Experimental results

Gd2Mo3O12 (C2/c, 68 atoms per cell, 300 K, diffraction) was studied experimentally, and its unit cell volume equals 934.5 Å³.

As measured, VB2 (P6/mmm, Z = 1, 295 K, diffraction) is found to have a unit cell volume of 23.78 Å³.

C10H22Cl4Se2Sn (C2/c, Z = 4, 120 K, diffraction) was studied experimentally, and its unit cell volume equals 1820 Å³.

La21Fe8Sb7C12 (Fm-3m, Z = 4, 293 K, diffraction) was studied experimentally, and its unit cell volume equals 4419 Å³.

NdB6 (Pm-3m, Z = 1, diffraction) was studied experimentally, and its unit cell volume equals 70.36 Å³.

Ni3Th7 (D10_2, P63mc, Z = 2) was studied experimentally, and its unit cell volume equals 526.8 Å³.

AgInSe2 (α-NaFeO2 type, R-3m, hexagonal axes, Z = 3, 300 K, metastable high-pressure phase at 1 bar) was studied experimentally, and its unit cell volume equals 268.2 Å³.

As measured, C3H10NBr (P21/m, 30 atoms per cell, 100 K, diffraction) is found to have a unit cell volume of 280.5 Å³.